DFT-HSE06 predicts that RbLiMg3O4 (No. 8) (at the lattice parameters of RbLiCd3O4) (remark: without LO-TO splitting) has a highest-frequency Γ mode without LO–TO splitting of 535 1/cm.
PBEsol+SOC gives TiS (P63/mmc) a DOS near E_F (about ±0.2 eV) of 0.637 states/eV per atom.
DFT-PBEsol gives Zr2TaIn (No. 123) a bulk modulus B of 120 GPa.
DFT-r2SCAN predicts that La2MgRh5B2 (No. 127) has an occupation n_5d per La atom of 2.3, a normalized first moment of the occupied La 5d projected density of states about E_F of -3.17 eV, an occupation n_4f per La atom of 0.3, a normalized first moment of the occupied La 4f projected density of states about E_F of -2.30 eV, an occupation n_4d per Rh atom of 8.3 and a normalized first moment of the occupied Rh 4d projected density of states about E_F of -2.70 eV.
DFT-r2SCAN predicts that K2NiF4-type SRO214 has a bulk modulus B of 147 GPa.
DFT-r2SCAN gives Y2AlSn (P21/m) an EFG tensor eigenvalue V_zz for Al of -1.83 ×10²¹ V/m², a η_Q(Al) of 0.63, a magnitude of C_Q(Al) of 6.49 MHz, a frequency of the uppermost Al NQR line of 1.83 MHz, an EFG tensor eigenvalue V_zz for Sn of -4.50 ×10²¹ V/m² and a η_Q(Sn) of 0.45.
DFT-r2SCAN predicts that Ca4Ga2Si5 (No. 10) has an Im ε_inter at ħω = 3 eV of 10 and an Im ε_inter at ħω = 5 eV of 7.9.
DFT-r2SCAN predicts that AlB2-type yttrium diboride has a ρ(300 K) of 15.0 uOhm cm. When YB2 (P6/mmm) is measured, the resistivity is 39 μΩ cm (300 K).
DFT-HSE06 gives C26H24CuF2N4O8 (No. 2) a theoretical band-gap energy of 3.88 eV.
DFT-r2SCAN gives Mg5In4 (No. 139) a nearest-neighbour In–In distance of 3.17 Å and a shortest Mg–In distance of 3.18 Å.
r2SCAN+rVV10 predicts that AgIn3As2S2 (No. 115) (600 K) has a 50% quantile of the κ_L-weighted phonon frequency distribution of 52 1/cm and a 90% quantile of the κ_L-weighted phonon frequency distribution of 131 1/cm.
r2SCAN+U predicts that SrLa2Fe2O7 (No. 107) (remark: has imaginary modes) has a minimum phonon frequency (negative if imaginary) of -141 1/cm, a maximum phonon wavenumber of 750 1/cm and a highest Γ-point LO phonon wavenumber of 696 1/cm.
DFT-r2SCAN predicts that MgBePbGeP4 (I-4) has a θ_D from elastic constants of 368.9 K.
SOGGA gives AgCo8 (I4/mmm) a mean atomic volume of 11.0 Å3/atom.
DFT-r2SCAN gives Sc2NiAuC (No. 123) an occupation n_3d per Sc atom of 1.8, a normalized first moment of the occupied Sc 3d projected density of states about E_F of -2.69 eV, an occupation n_3d per Ni atom of 8.7, a normalized first moment of the occupied Ni 3d projected density of states about E_F of -2.42 eV, an occupation n_5d per Au atom of 9.6 and a normalized first moment of the occupied Au 5d projected density of states about E_F of -5.15 eV.
r2SCAN+rVV10 shifted to the HSE06 gap predicts that C28H12F4I2N2 (No. 2) has a theoretical absorption onset energy minus bandgap of 0.00 eV, an E_onset (direct absorption, α = 10/μm) of 2.72 eV, an absorption coefficient at 589 nm from direct transitions of 0.00 per μm and an ideal solar conversion efficiency of a 0.5 micron thick PV cell without phonon-assisted absorption of 10.9 %.